DFT results

rock-salt YS (Fm-3m), external pressure of 0.5 GPa; PET-OMAD-S (machine-learned potential); isotropically averaged linear thermal expansion coefficient (TEC) at 300 K: 11.13 ppm/K; thermodynamic Grüneisen parameter γ$_{th}$ at 300 K: 1.763; isobaric heat capacity at 300 K: 46.32 J/(mol K); S(298.15 K): 59.14 J/(mol K)
tetragonal Ga$_3$N$_2$As (I-4m2); PBEsol; frequency of the lowest Γ-point optical mode (negative values denote imaginary frequencies): 86.71 cm⁻¹; isotropically averaged linear thermal expansion coefficient (TEC) at 300 K: 5.143 ppm/K; thermodynamic Grüneisen parameter γ$_{th}$ at 300 K: 0.829; isobaric heat capacity at 300 K: 123.96 J/(mol K); S(298.15 K): 143.10 J/(mol K)
tetragonal ordered Hg$_{0.5}$Zn$_{0.5}$Te (P-4m2), element: Te; PBEsol, harmonic; edge ratio ν$_{high}$/ν$_{low}$ of the lowest-frequency vibrational band gap calculated with PBEsol (1 if no gap opens): 1; harmonic ZPVE at the GGA-PBEsol level: 19.4 meV atom⁻¹; harmonic lattice entropy at 298 K from PBEsol phonons: 94.2 J/(mol K); harmonic C$_v$(298 K) from PBEsol: 48.6 J/(mol K); average Te vibrational frequency (PBEsol): 111 cm⁻¹; Te RMS thermal displacement per Cartesian direction at 298 K from PBEsol: 0.123 Å
Nb; PET-OMAD-S (machine-learned potential); isotropically averaged linear thermal expansion coefficient (TEC) at 300 K: 8.370 ppm/K; thermodynamic Grüneisen parameter γ$_{th}$ at 300 K: 1.629; isobaric heat capacity at 300 K: 24.31 J/(mol K); S(298.15 K): 37.39 J/(mol K); vs experiment: linear thermal expansion coefficient = 7.5 10⁻⁶/K (A2, 293 to 573 K), Grüneisen parameter = 1.7, heat capacity = 25.1 J/(mol K) (bcc), standard entropy = 36.4 J/(mol K) (bcc, 298.15 K)
Na (Im-3m); PET-OMAD-S (machine-learned potential) (remark: doubtful); isotropically averaged linear thermal expansion coefficient (TEC) at 300 K: 61.63 ppm/K; thermodynamic Grüneisen parameter γ$_{th}$ at 300 K: 1.316; isobaric heat capacity at 300 K: 26.33 J/(mol K); S(298.15 K): 49.56 J/(mol K); vs experiment: linear thermal expansion coefficient = 71 10⁻⁶/K, Grüneisen parameter = 1.25 (298 K, from thermal expansion data), heat capacity = 27.73 J/(mol K) (293 K), standard entropy = 51.2 J/(mol K) (298 K)
NaCl-type KBr; PET-OMAD-S (machine-learned potential); isotropically averaged linear thermal expansion coefficient (TEC) at 300 K: 42.44 ppm/K; thermodynamic Grüneisen parameter γ$_{th}$ at 300 K: 1.638; isobaric heat capacity at 300 K: 52.16 J/(mol K); S(298.15 K): 97.68 J/(mol K); vs experiment: linear thermal expansion coefficient = 38.5 10⁻⁶/K (rocksalt), Grüneisen parameter = 1.49 (283 K), heat capacity = 52.4 J/(mol K) (300 K), standard entropy = 95.9 J/(mol K) (298 K)
Ba(SCN)2 (C2/c); a learned potential, harmonic, on a structure that the potential relaxed and DFT didn't; first phononic band gap edge ratio from a machine-learned interatomic potential (upper/lower, 1 when there is no gap): 1.86; vibrational zero-point energy calculated with a machine learning force field: 81.8 meV atom⁻¹; MLIP vibrational entropy S$_{vib}$ at 298 K: 193.9 J/(mol K)
rhombohedral PbSnGe$_2$Te$_4$ (R3m), temperature: 300; PET-OMAD, anharmonic (SCPH), at 300 K (on a structure that the potential relaxed and DFT didn't); mean atomic volume at 300 K by SCPH with a machine-learned force field (MLFF): 29.34 A^3/atom; lattice vibrational entropy at T = 300 K (SCPH, ML force field): 393.6 J/(mol K)
cubic PdSb$_2$ (Pa-3); PET-OMAD-S (machine-learned potential); frequency of the lowest Γ-point optical mode (negative values denote imaginary frequencies): 65.91 cm⁻¹; isotropically averaged linear thermal expansion coefficient (TEC) at 300 K: 10.50 ppm/K; thermodynamic Grüneisen parameter γ$_{th}$ at 300 K: 1.688; isobaric heat capacity at 300 K: 73.20 J/(mol K); S(298.15 K): 115.17 J/(mol K)
Ga2SiO5 (P-1); a learned potential, harmonic, at constant volume, on a structure that the potential relaxed and DFT didn't; MLIP harmonic C$_V$(298 K): 132.8 J/(mol K)
A15 Ta$_3$Au (Pm-3n); PET-OMAD-S (machine-learned potential); frequency of the lowest Γ-point optical mode (negative values denote imaginary frequencies): 71.58 cm⁻¹; isotropically averaged linear thermal expansion coefficient (TEC) at 300 K: 8.018 ppm/K; thermodynamic Grüneisen parameter γ$_{th}$ at 300 K: 2.013; isobaric heat capacity at 300 K: 98.60 J/(mol K); S(298.15 K): 168.20 J/(mol K)
B2 TiRu; PET-OMAD-S (machine-learned potential); isotropically averaged linear thermal expansion coefficient (TEC) at 300 K: 7.763 ppm/K; thermodynamic Grüneisen parameter γ$_{th}$ at 300 K: 1.789; isobaric heat capacity at 300 K: 46.14 J/(mol K); S(298.15 K): 53.44 J/(mol K)
hexagonal SrAuGe (P-6m2); PET-MAD, harmonic (on a structure that the potential relaxed and DFT didn't); first phononic band gap edge ratio from a machine-learned interatomic potential (upper/lower, 1 when there is no gap): 1.29; vibrational zero-point energy calculated with a machine learning force field: 20.0 meV atom⁻¹; MLIP vibrational entropy S$_{vib}$ at 298 K: 132.0 J/(mol K); MLIP harmonic C$_V$(298 K): 72.9 J/(mol K)
rhombohedral SrCa$_2$WO$_6$ (R3); a learned potential, harmonic, at constant volume, on a structure that the potential relaxed and DFT didn't; MLIP harmonic C$_V$(298 K): 196 J/(mol K)
rock-salt ScP (Fm-3m); PET-OMAD-S (machine-learned potential); isotropically averaged linear thermal expansion coefficient (TEC) at 300 K: 11.34 ppm/K; thermodynamic Grüneisen parameter γ$_{th}$ at 300 K: 1.663; isobaric heat capacity at 300 K: 44.82 J/(mol K); S(298.15 K): 46.82 J/(mol K)
monoclinic NaNbV$_2$O$_8$ (C2/m); a learned potential, harmonic, at constant volume, on a structure that the potential relaxed and DFT didn't; MLIP harmonic C$_V$(298 K): 223 J/(mol K)
ilmenite MgTiO$_3$, external pressure of 5 GPa; PBEsol; frequency of the lowest Γ-point optical mode (negative values denote imaginary frequencies): 230.7 cm⁻¹; isotropically averaged linear thermal expansion coefficient (TEC) at 300 K: 6.691 ppm/K; thermodynamic Grüneisen parameter γ$_{th}$ at 300 K: 1.293; isobaric heat capacity at 300 K: 90.80 J/(mol K); S(298.15 K): 71.75 J/(mol K); vs experiment: MgTiO3 (R-3) at ambient pressure: linear thermal expansion coefficient = 9.2 10⁻⁶/K (313 to 673 K, commercial dielectric ceramic grade), heat capacity = 91.88 J/(mol K) (298 K), standard entropy = 74.65 J/(mol K) (298.15 K, adiabatic calorimetry)
cubic Na$_{12}$BeTe$_3$F$_8$ (I-43m); r2SCAN, quasi-harmonic to first order, at constant pressure, with the electrons' part, if any; C$_p$(300 K) from r2SCAN: 562 J/(mol K)
B2SO6 (Ibam); PBEsol, harmonic, at constant volume; harmonic C$_v$(298 K) from PBEsol: 122.4 J/(mol K)
RbNaMg2F6 (R3), element: Na; r2SCAN, harmonic, at constant volume; harmonic vibrational heat capacity at 298 K calculated with r2SCAN: 215 J/(mol K)
tetragonal ThBiPo (P4/nmm); PET-MAD, harmonic, at constant volume, on a structure that the potential relaxed and DFT didn't; MLIP harmonic C$_V$(298 K): 73.8 J/(mol K)
trigonal Ba$_2$Fe(CN)$_6$ (P-3); PBEsol, harmonic; edge ratio ν$_{high}$/ν$_{low}$ of the lowest-frequency vibrational band gap calculated with PBEsol (1 if no gap opens): 1.55; harmonic ZPVE at the GGA-PBEsol level: 99.6 meV atom⁻¹; harmonic lattice entropy at 298 K from PBEsol phonons: 321 J/(mol K)
orthorhombic HfSi (Cmcm); PBEsol, harmonic; edge ratio ν$_{high}$/ν$_{low}$ of the lowest-frequency vibrational band gap calculated with PBEsol (1 if no gap opens): 1.92; harmonic ZPVE at the GGA-PBEsol level: 44.0 meV atom⁻¹; harmonic lattice entropy at 298 K from PBEsol phonons: 53.8 J/(mol K)
KAl(CO3)2 (R-3); PBEsol, quasi-harmonic to first order, at constant pressure, with the electrons' part, if any; molar heat capacity C$_p$ at 300 K using the PBEsol functional: 154 J/(mol K)
B2 LuAu; PBEsol; isotropically averaged linear thermal expansion coefficient (TEC) at 300 K: 12.52 ppm/K; thermodynamic Grüneisen parameter γ$_{th}$ at 300 K: 2.068; isobaric heat capacity at 300 K: 51.14 J/(mol K); S(298.15 K): 105.36 J/(mol K)
monoclinic Cs$_3$Ag$_4$C$_{16}$Cl$_7$ (Pm); a learned potential, harmonic, on a structure that the potential relaxed and DFT didn't; first phononic band gap edge ratio from a machine-learned interatomic potential (upper/lower, 1 when there is no gap): 1; vibrational zero-point energy calculated with a machine learning force field: 101.3 meV atom⁻¹; MLIP vibrational entropy S$_{vib}$ at 298 K: 735 J/(mol K)
elpasolite Cs2NaScF6 (Fm-3m); r2SCAN, quasi-harmonic to first order, at constant pressure; C$_p$(300 K) from r2SCAN: 235 J/(mol K)
hexagonal Mo$_4$PdP$_5$ (P6$_3$/mmc); PBEsol, quasi-harmonic to first order, at constant pressure, with the electrons' part, if any; molar heat capacity C$_p$ at 300 K using the PBEsol functional: 218 J/(mol K)
Li2AuSn (F-43m); PET-OMAD-S (machine-learned potential); frequency of the lowest Γ-point optical mode (negative values denote imaginary frequencies): 115.7 cm⁻¹; isotropically averaged linear thermal expansion coefficient (TEC) at 300 K: 21.07 ppm/K; thermodynamic Grüneisen parameter γ$_{th}$ at 300 K: 1.759; isobaric heat capacity at 300 K: 93.88 J/(mol K); S(298.15 K): 135.88 J/(mol K)
galena (PbS) (Fm-3m); PBEsol; thermodynamic Grüneisen parameter γ$_{th}$ at 300 K: 2.361; isobaric heat capacity at 300 K: 50.48 J/(mol K); S(298.15 K): 89.96 J/(mol K); vs experiment: Grüneisen parameter = 1.9 (polycrystal, 340 K, approximate value), heat capacity = 49.5 J/(mol K) (298 K), standard entropy = 91.2 J/(mol K) (298.15 K, evaluated compilation)
V2MoB6 (R-3m); PBEsol; isotropically averaged linear thermal expansion coefficient (TEC) at 300 K: 6.348 ppm/K; thermodynamic Grüneisen parameter γ$_{th}$ at 300 K: 1.764; isobaric heat capacity at 300 K: 144.99 J/(mol K); S(298.15 K): 111.78 J/(mol K)
cubic ordered Ba$_{0.75}$Sr$_{0.25}$F$_2$ (Pm-3m); PET-OMAD-S (machine-learned potential); isotropically averaged linear thermal expansion coefficient (TEC) at 300 K: 21.30 ppm/K; thermodynamic Grüneisen parameter γ$_{th}$ at 300 K: 1.835; isobaric heat capacity at 300 K: 72.12 J/(mol K); S(298.15 K): 95.22 J/(mol K)